We ran r2SCAN on MnFe₃Ir₁₂ in #123 and found that its average volume per atom is 13.8 Å3/atom. When AgAl₄ in #139 is calculated with PBEsol, the average volume per atom is 16.2 Å3/atom. We ran r2SCAN on VS (vanadium(II) sulfide) in #194 and found that its average volume per atom is 15.7 Å3/atom. As measured, it has a volume of 14.21 Å³/atom (diffraction). When Ti₅W in #191 is calculated with r2SCAN, the average volume per atom is 16.6 Å3/atom.